At the r2SCAN+U level, Cs7Cu7O16 (Cmcm) shows a V/N of 24.5 Å^3/atom. According to PBE0-1/3, ordered Ba2Si0.5Ge0.5O4 (Pmn21) (at a pressure of 4 GPa) has a V/N of 15.6 Å^3/atom. At the Stillinger-Weber (force field) level, ordered Cd0.5Hg0.5Te (P3m1) (3/3 superlattice) shows a V/N of 33.8 Å^3/atom. At the AM05 level, ZnAuLaSb2 (P3m1) shows a V/N of 27.4 Å^3/atom. According to r2SCAN meta-GGA, In5Cr2Ti4 (P2/m) has a V/N of 19.0 Å^3/atom. According to r2SCAN+U, PuLiFr2I6 (Fm-3m) has a V/N of 45.2 Å^3/atom. According to r2SCAN meta-GGA, GaY3O (Cmcm) has a V/N of 21.1 Å^3/atom. At the vdW-DF2 level, C4HClN2S2 (P21/c) (at a pressure of 1 GPa) shows a V/N of 15.9 Å^3/atom. Measurements on C4HClN2S2 (P21/c) at ambient pressure find a volume of 16.40 Å³/atom (100 K, diffraction).